Calculated properties

Formula	Space group	Case	Method	Remark	Result	experiment
PbZrO3 (lead zirconate)	R-3	conduction-band electrons	r2SCAN+SOC	-	Seebeck coefficient at 900 K and a carrier concentration of 1e+18 cm⁻³ -783 μV/K; Seebeck coefficient at 900 K and a carrier concentration of 1e+19 cm⁻³ -585 μV/K; Seebeck coefficient at 900 K and a carrier concentration of 1e+20 cm⁻³ -386 μV/K; Seebeck coefficient at 900 K and a carrier concentration of 1e+21 cm⁻³ -187 μV/K	-
Pb2SICl	P3m1	-	r2SCAN+rVV10	-	E_f -0.85 eV atom⁻¹	-
MoCr7	R-3m	-	DFT (PBEsol)	-	volumetric mass density 8.14 g/cm^3; energy relative to competing phases 52 meV per atom; Fermi-level density of states 0.72 per eV per atom	-
C10H10CoN12O2	P21/c	-	r2SCAN+rVV10 shifted to the HSE06 gap	-	optical absorption edge at 1 μm⁻¹ (direct transitions only) 3.81 eV; calculated optical absorption onset relative to E_g 0.21 eV; optical absorption edge at 10 μm⁻¹ (direct transitions only) 3.94 eV; α_direct at λ = 589 nm 0.00 per μm; ideal PCE at 0.5 μm absorber thickness (direct transitions only) 0.3 %	-
Ti3IrGa2	P4/mmm	-	r2SCAN meta-GGA	-	volume-normalised absorption cross-section of a small spherical particle in water over 400–700 nm 14 μm²/μm³; volume-normalised absorption cross-section of a small spherical particle in water over 700–1350 nm 4.7 μm²/μm³	-
FeCo3Rh4Si4	Pm	double counting: fixed, bands: r2scan, kelvin: 600	r2SCAN+DMFT at 600 K with a fixed double counting	-	DMFT magnetic-ion character of the band-edge states (lesser of the two edge values, 0 if there is no gap or a broad band defines it) 0.00 %	-
Tl2Cu(CO3)2 (thallium copper carbonate)	P21/c	-	r2SCAN+U	-	E_above_hull 0.0 meV per atom; volumetric mass density 6.21 g/cm^3; formation enthalpy with spin-orbit coupling -1.267 eV atom⁻¹	density = 6.21 g/cm³ (single crystal)
bromellite (beryllium oxide)	-	V_O defect	HSE06 hybrid DFT	-	total magnetisation (charge state +2) 0 μB; total magnetisation (charge state +1) 1 μB; total magnetisation (charge state 0) 0 μB; total magnetisation (charge state -2) 0 μB	-
L10 CoPt	P4/mmm	uniaxially strained by +2.4% along [110]	MEAM (force field)	-	strain energy 3.512 meV per atom; uniaxial stress σ (positive in tension) 3.556 GPa	-
beta-indium monoselenide	-	-	r2SCAN+SOC	The undoped crystal's own electrons and holes change the coefficient by 10 μV/K or more up to 10¹⁸ per cm³ at 900 K, and the second set's often at heavier doping and lower temperature too. Those values hang on the gap, and on giving electrons and holes the same relaxation time. r2SCAN usually makes a gap too narrow. HSE06 gives these bands a gap of 1.18 eV	intrinsic a-axis conductivity per unit relaxation time (σ_a/τ) at T = 600 K 0.00052 ×10¹⁸ per Ω m s; intrinsic a-axis conductivity per unit relaxation time (σ_a/τ) at T = 900 K 0.016 ×10¹⁸ per Ω m s; relaxation-time-normalized electrical conductivity of the undoped crystal parallel to the c axis at 600 K 0.0012 ×10¹⁸ per Ω m s; relaxation-time-normalized electrical conductivity of the undoped crystal parallel to the c axis at 900 K 0.032 ×10¹⁸ per Ω m s	-
Th8Al4H11	P-42m	-	r2SCAN meta-GGA	-	mean atoms-in-molecules (AIM) basin volume for Th 24.6 Å³; mean atoms-in-molecules (AIM) basin volume for Al 25.8 Å³; mean atoms-in-molecules (AIM) basin volume for H 6.9 Å³	-
Fe3Ni2Pt2	C2/m	-	r2SCAN meta-GGA	metallic, and in good metals electrons carry most of the heat	bulk modulus divided by modulus of rigidity 3.19; longitudinal speed of sound 4.82 km s⁻¹; transverse wave speed c_T 2.27 km s⁻¹; average elastic wave velocity v_m 2.55 km s⁻¹; characteristic Debye temperature Θ 325 K; minimum lattice thermal conductivity κ_min 0.96 W/m·K	-
HfZrN2O	I4mm	-	r2SCAN meta-GGA	-	calculated minimum direct band gap 2.511 eV	-
Mn3Co4Si	I4/mmm	-	r2SCAN meta-GGA	-	logarithmic volume derivative of the magnetic moment 0.25; bulk modulus 219 GPa	-
HfTi2Au6	C2/m	-	r2SCAN meta-GGA	-	zz component of the Ti electric-field-gradient tensor in its principal axis system -1.44 ×10²¹ V/m²; quadrupole asymmetry parameter for titanium 0.76	-
CdMg3S3Se	Amm2	-	LAK	-	hole effective mass (harmonic mean over directions) 0.602 m₀	-
Pt7Ni2	P-31m	under an applied pressure of 2.5 GPa	DFT (PBEsol)	-	minimum optical phonon frequency ω_min at the Γ point (imaginary modes negative) 68.55 cm^-1	-
Sr2YN2	Pmmn	-	r2SCAN meta-GGA	the magnetic order is undecided	largest atomic magnetic moment 0.02 μB; saturation magnetization 0.03 T; magnitude of the spin polarization at the Fermi level 16 %	-
Im-3m Ra(110) on P63/mmc Ti2GaN(0001)	-	-	r2SCAN+rVV10	-	interfacial work of separation 1.80 J m⁻²; closest atomic contact across the interface 3.18 Å; Φ(Ra) − Φ(Ti2GaN) -2.49 eV	-
Pd5Pt2Zn4	C2/m	-	r2SCAN meta-GGA	-	Im ε_inter at ħω = 0.5 eV 69; Im ε_inter at ħω = 0.75 eV 41; Im ε_inter at ħω = 1 eV 34; Im ε_inter at ħω = 1.25 eV 29; Im ε_inter at ħω = 1.5 eV 24; Im ε_inter at ħω = 2 eV 17	-
Na2O (sodium oxide)	P42/mnm	-	DFT (PBEsol)	-	volume per atom 16.5 Å^3/atom	Na2O (Fm-3m): volume = 14.25 Å³/atom (diffraction)
KBiSeTe	R3m	(11-20) facet, 4.4 Å thick film	r2SCAN+D4	-	surface ionization energy 4.60 eV	-
δ-FeAl3Si2	Pbcn	V_Si⁰ defect, Si-rich conditions	r2SCAN meta-GGA	ends as Al on Si's site beside a vacancy of Al	ΔE_f without atomic relaxation 2.34 eV; net magnetic moment change Δμ 0.0 μB	-
Rb2IrF6	P-3m1	-	r2SCAN meta-GGA	-	Neel temperature 2.0 K; mean-field critical temperature 4.7 K; Weiss temperature θ_W -3.7 K; magnon bandwidth 2.6 meV; largest spin-wave velocity 1.6 km s⁻¹; lowest magnon velocity 0.48 km s⁻¹	-
NbMn6Ge6	P6/mmm	-	r2SCAN meta-GGA	-	logarithmic volume derivative of the magnetic moment 0.95; bulk modulus 149 GPa	-
AgCu4F8	C2/m	V_F⁰ defect (site 1 of 3), simulation box of 26 atoms	HSE06 hybrid DFT	-	net magnetic moment of the simulation cell (spin only) 5 μB; maximum site-projected spin moment 0.825 μB	-
BeB2CN4	I-4	-	r2SCAN meta-GGA	-	bulk modulus B_0 364 GPa	-
LiBaErS3	Cmcm	-	r2SCAN meta-GGA	-	electron effective mass along a 0.31 m₀; electron effective mass along b 0.59 m₀; m_e*[001] 0.81 m₀	-
KSrMg2CoFe7O16	P1	-	HSE06 hybrid DFT	-	volumetric mass density 4.22 g/cm^3; energy relative to competing phases 55 meV per atom	-
Ag5Sb	C2/m	-	r2SCAN meta-GGA	-	Ag-4d N(E_F) per eV per Ag atom 0.043; Sb-5s N(E_F) per eV per Sb atom 0.12; Sb-5p N(E_F) per eV per Sb atom 0.48	-
RbPdAuCl6	Cm	-	r2SCAN+rVV10	-	nearest-neighbour bond length d(Pd–Cl) 2.26 Å; nearest-neighbour bond length d(Au–Cl) 2.28 Å; nearest-neighbour bond length d(Rb–Cl) 3.19 Å	-
CaPb4Se5	I4/m	gap: HSE06, wavelength: 365, period: 100, width: 30, height: 150	an index that was given by hand	with an index that was given by hand	pass-axis transmittance of the wire grid at 365 nm 58 %; 365 nm refractive index (RI) of the film 4.03; film extinction coefficient at 365 nm 2.46	-